Computed values

ZnZrPd2 (P63/mmc) / DFT-r2SCAN / elastic modulus C33 240.2 GPa / elastic modulus C44 37.30 GPa / Poisson's ratio (Voigt–Reuss–Hill average) 0.366 / longitudinal sound speed in the polycrystalline material 4.848 km s⁻¹ / polycrystalline shear wave velocity 2.225 km s⁻¹ / elastic Debye temperature θD 290.7 K
SrSnSeO6 (P312) / DFT-PBEsol / elastic modulus C33 113.9 GPa / elastic modulus C44 40.77 GPa / Poisson's ratio (Voigt–Reuss–Hill average) 0.296 / longitudinal sound speed in the polycrystalline material 5.664 km s⁻¹ / polycrystalline shear wave velocity 3.048 km s⁻¹ / elastic Debye temperature θD 423.9 K
Ti2VB6 (P6/mmm) / DFT-PBEsol / elastic modulus C33 469.4 GPa / elastic modulus C44 267.6 GPa / Poisson's ratio (Voigt–Reuss–Hill average) 0.138 / longitudinal sound speed in the polycrystalline material 11.42 km s⁻¹ / polycrystalline shear wave velocity 7.401 km s⁻¹ / elastic Debye temperature θD 1202 K
MgNi2In (P63/mmc) / DFT-PBEsol / elastic modulus C33 260.6 GPa / elastic modulus C44 32.32 GPa / Poisson's ratio (Voigt–Reuss–Hill average) 0.317 / longitudinal sound speed in the polycrystalline material 4.984 km s⁻¹ / polycrystalline shear wave velocity 2.579 km s⁻¹ / elastic Debye temperature θD 349.7 K
R-phase bismuth ferrite / r2SCANh / elastic modulus C33 155 GPa / elastic modulus C44 32.9 GPa / elastic modulus C66 55.7 GPa [experiment: C44 = 40 GPa (by acoustic pump-probe spectroscopy, on a single crystal)]
lutetium nickel borocarbide (LuNi2B2C) (I4/mmm) / HSEsol / elastic modulus C33 298 GPa / elastic modulus C44 67.9 GPa / elastic modulus C66 145 GPa [experiment: C33 = 306.8 GPa (77 K, ultrasonic phase method), C44 = 59.7 GPa (77 K, ultrasonic phase method), C66 = 157.1 GPa (77 K, ultrasonic phase method)]
IrCoGe4 (P4/mmm) / DFT-PBEsol / elastic modulus C33 206.0 GPa / elastic modulus C44 38.48 GPa / Poisson's ratio (Voigt–Reuss–Hill average) 0.386 / longitudinal sound speed in the polycrystalline material 4.543 km s⁻¹ / polycrystalline shear wave velocity 1.955 km s⁻¹ / elastic Debye temperature θD 261.8 K
Y2IrAgC (P4/mmm) / DFT-HSE06 / elastic modulus C33 451.5 GPa / elastic modulus C44 43.14 GPa / Poisson's ratio (Voigt–Reuss–Hill average) 0.273 / longitudinal sound speed in the polycrystalline material 4.991 km s⁻¹ / polycrystalline shear wave velocity 2.788 km s⁻¹ / elastic Debye temperature θD 344.4 K
carbon dioxide (CO2) (I-42d) / Hartree-Fock / elastic modulus C33 411.7 GPa / elastic modulus C44 215.1 GPa / Poisson's ratio (Voigt–Reuss–Hill average) 0.156 / longitudinal sound speed in the polycrystalline material 11.23 km s⁻¹ / polycrystalline shear wave velocity 7.172 km s⁻¹ / elastic Debye temperature θD 1203 K [experiment: CO2 (Pa-3): Poisson's ratio = 0.26 (80 K), longitudinal speed of sound = 2.9 km/s (80 K, sound velocity measurement by Yamashita and Kato), transverse speed of sound = 1.65 km/s (80 K, sound velocity measurement by Yamashita and Kato); CO2 (solid, Pa-3): Debye temperature = 140 K (calorimetric, from low-temperature heat capacity)]
alpha-BiB3O6 (C2) / BLYP (remark: it relaxed far from the starting structure) / elastic modulus C33 115 GPa / elastic modulus C44 6.7 GPa / elastic modulus C66 62.9 GPa
MgMnRu2 (R-3m) / DFT-PBEsol / elastic modulus C33 343.3 GPa / elastic modulus C44 62.44 GPa / maximum phonon frequency at Γ (simulation cell) 369.9 cm^-1 / maximum site-projected spin moment 2.368 μB / Poisson's ratio (Voigt–Reuss–Hill average) 0.331 / longitudinal sound speed in the polycrystalline material 5.727 km s⁻¹
calcium tungstate (CaWO4) (I41/a) / DFT-HSE06 / elastic modulus C33 123 GPa / elastic modulus C44 30.6 GPa / elastic modulus C66 38.6 GPa [experiment: C33 = 130.2 GPa (300 K, ultrasound velocities), C44 = 33.5 GPa (tetragonal, single crystal, 298 K), C66 = 44.9 GPa (single crystal, 293 K)]